formula, symmetry, system, functional, remark, result, lab value
AcMg2, P63/mmc, -, linear response in PBEsol, -, electron-phonon coupling λ 0.90, -
β-thorium tetrachloride, -, -, r²SCAN+rVV10, -, density 4.60 g/cm³; energy above competing phases 14 meV/atom; cohesive energy 4.89 eV/atom, "density 4.59 g/cm³ (288 to 298 K), cohesive energy 4.75 eV per atom (heats of formation)"
iron phosphate, "Cc, no. 9", -, r²SCAN+U, -, largest atomic moment 3.85 μB; magnetisation 0.00 T; lead of parallel spins over the best other order -15 meV per magnetic atom, "FePO4 (Pnma): ordered moment 4.15 μB (for Fe, at 2 K, by neutron diffraction, on a powder)"
KLu2AuO4, "P-3m1, no. 164", -, HSE, -, calculated least direct gap 3.66 eV, -
GaAsO4, I-4, -, r²SCAN, -, volume 16.2 Å³/atom, "GaAsO4 (P3121): volume 13.61 Å³/atom (173 K, diffraction)"
Ni2PdBe3, "P4/mmm, no. 123", -, r²SCAN, -, phonon-limited resistivity at 300 K along the best direction in r2SCAN 6.22 μΩ cm; ratio of the highest to the lowest resistivity by direction in r2SCAN 1.65; phonon-limited resistivity at 77 K by Ziman's formula in r2SCAN 0.75 μΩ cm; rise of the phonon-limited resistivity with temperature at 300 K in r2SCAN 0.42 % per K; Drude lifetime of the electrons at 300 K in r2SCAN 20.1 fs; plasma energy in r2SCAN 5.83 eV, -
Lu2HfRe5Al, R-3m, -, r²SCAN, -, density 15.58 g/cm³; cohesive energy 6.67 eV/atom; states at Fermi level 0.57 per eV per atom, -
L10 NiCu, -, -, GGA-PBEsol, -, resistivity from phonons at 300 K (in the basal plane) 3.968 μΩ cm; resistivity from phonons at 300 K (along c) 4.276 μΩ cm; electron-phonon coupling constant λ 0.124; electrons' mean free path at 300 K 18.97 nm, -
KI, Fm-3m, -, AM05, -, volume 45.3 Å³/atom, volume 43.78 Å³/atom (diffraction)
Li9Mn4Ge3O16, "R3, no. 146", -, r²SCAN, -, density 4.50 g/cm³; energy above competing phases 53 meV/atom; cohesive energy 4.73 eV/atom; states at Fermi level 0.01 per eV per atom, -
AlB2P3, "P3m1, no. 156", "Al-site Pb (Pb_Al), 1 of 4 replaced", PBE0, doubtful, net spin moment of the cell 0.500 μB; largest spin moment on one atom 0.116 μB, -
NiFeGa2S5, "R3m, no. 160", -, r²SCAN+rVV10, -, volume 18.5 Å³/atom, -
"GaAs with Zn impurities at 10^16.3 cm⁻³, grown at 850 °C under conditions corresponding to 0.35 on a scale from anion-poor (0) to anion-rich (1)", -, -, HSE (33% exact exchange) defect energies in mass action, an upper limit, log10 of the compensating charge per cm³ 12, -
KYPt2As2, P63/mmc, -, GGA-PBEsol, -, logarithmic mean energy of the phonons that couple 8.1 meV; London penetration depth without defects 65 nm; coherence length without defects 60 nm; spread of the superconducting gap over the Fermi surface 51 %; product of λ and the phonons' mean square energy 119 meV², -
PtAsS, "P-6m2, no. 187", -, "r²SCAN, for the best-conducting or the mean polarisation", -, energy of the lowest plasmon for the best-conducting or the mean polarisation 0.94 eV, -
Pd2Cu3Hg4In, "P4/mmm, no. 123", -, GGA-PBEsol, -, volume 16.3 Å³/atom, -
Na2CoMnO4, Imma, -, r²SCAN, -, density 4.63 g/cm³; cohesive energy 4.46 eV/atom, -
ordered Bi2TeO8ICl, "Cc, no. 9", -, r²SCAN, -, volume 16.6 Å³/atom, "volume 16.33 Å³/atom (293 K, diffraction)"
hexagonal lanthanum oxysulfide, -, biaxially strained by +4.5% in the (0001) plane, GGA-PBEsol, -, volume 20.1 Å³/atom, unstrained La2O2S (P-3m1): volume 19.70 Å³/atom (diffraction)
Ca3PdGa5, "P-62m, no. 189", -, r²SCAN, -, volume 21.4 Å³/atom, -
Co2Sc3F15, Pm, -, r²SCAN+U, -, density 2.81 g/cm³; energy above competing phases 26 meV/atom, -
RbCrO2, I-42d, -, r²SCAN+U, -, formation energy -1.85 eV/atom, -
calcium fluoroberyllate, "I41/a, no. 88", temperature: 300, "Boltzmann equation in PET-MAD, on a structure that the potential relaxed and DFT didn't", -, share of the lattice thermal conductivity that is tunnelling between modes at 300 K by the Boltzmann equation in a learned potential 9 %; share of the heat-carrying phonons' scattering that is by four-phonon collisions at 300 K by the Boltzmann equation in a learned potential 7 %; free path beyond which half of the heat is carried at 300 K by the Boltzmann equation in a learned potential 10.7 nm, -
LiTlGe2O6, P-31c, -, r²SCAN, -, formation energy -1.64 eV/atom, -